Computed values

B3PW91 predicts that wurtzite InP in P63mc, no. 186 (+1.5% uniaxial strain along [1-100]) has a calculated band gap of 1.56 eV. Measurements on InP (P63mc) find a band gap of 1.42 eV (nanostructure, 300 K, photoluminescence).
r2SCAN meta-GGA predicts that TiO2(B) in C2/m (at 300 K) has a lattice thermal conductivity of 8.3 W/(m K), an isotopically pure lattice thermal conductivity of 8.3 W/(m K), a lattice thermal conductivity in 100 nm grains of 5.4 W/(m K), a lattice thermal diffusivity of 3.2 mm²/s, an isochoric heat capacity of 2.57 MJ/(m³ K) and a heat capacity weighted anharmonic linewidth percent of frequency of 2.9. Measurements on TiO2 (phase not stated) find a thermal conductivity of 0.09 W/(cm K) (273 K).
r2SCAN+rVV10 predicts that I4/mmm WSi2(001) on Pnma Ca3AsN(001), fit 2 (remark: this method failed a lab check: work of separation) has a work of separation of 1.17 J/m².
r2SCAN and PBEsol+U gives La3AlCrS7 in P21 an elastic constant (C44) of 33.9 GPa, an elastic constant (C55) of 36.1 GPa, an elastic constant (C66) of 31.1 GPa, an elastic constant (C15) of 0.8 GPa, an elastic constant (C25) of -0.1 GPa and an elastic constant (C35) of -0.5 GPa.
r2SCAN shifted to the HSE06 gap gives Sr2LaBiO6 in R-3, no. 148 a refractive index at 589 nm (across c) of 2.04 and a refractive index at 589 nm (along c) of 2.01.
HSE06 hybrid DFT predicts that a substitutionally disordered alloy of Cu2Zn0.75Mg0.25SiS4 in Pmn21, no. 31 has a calculated band gap of 2.72 eV.
r2SCAN meta-GGA gives BaTiNiAs2 in I-4m2, no. 119 a bulk modulus of 69 GPa.
r2SCAN meta-GGA gives Sc6As5S in C2/m, no. 12 an electrons per atom (filled shells, S 3p) of 4.8 and a band centre from the Fermi level (filled shells, S 3p) of -4.88 eV.
r2SCAN+rVV10 with HSE06 band edges gives the As_S defect in BaS2 in C2/c, no. 15 an emission width at 300 K (hole capture at charge -1) of 0.39 eV.
r2SCAN meta-GGA predicts that KNa2GaO3 in Pnma, no. 62 has a percent change of axes for 1 percent of volume (a) of 0.30, a percent change of axes for 1 percent of volume (b) of 0.26 and a percent change of axes for 1 percent of volume (c) of 0.45.
r2SCAN+rVV10 with HSE06 band edges predicts that the Sb_In defect in ordered In0.2Al0.8Sb in Imm2, no. 44 (in the growth that favours it most) has a formation energy with Fermi level at valence band top (charge +2) of 0.47 eV, a formation energy with Fermi level at valence band top (charge +1) of 0.74 eV, a formation energy with Fermi level at valence band top (charge 0) of 1.42 eV, a formation energy with Fermi level at valence band top (charge -1) of 2.86 eV, a formation energy with Fermi level at valence band top (charge -2) of 4.33 eV and a formation energy with Fermi level at valence band top (charge -3) of 6.35 eV.
HSE06 hybrid DFT predicts that Au on Si's site next to interstitial Na in diamond cubic Si in Fd-3m has a transition level above valence band (+1/0) of 0.27 eV, a transition level below conduction band (+1/0) of 0.88 eV, a transition level above valence band (0/-1) of 0.78 eV, a transition level below conduction band (0/-1) of 0.36 eV, a transition level above valence band (-1/-2) of 1.13 eV and a transition level below conduction band (-1/-2) of 0.01 eV.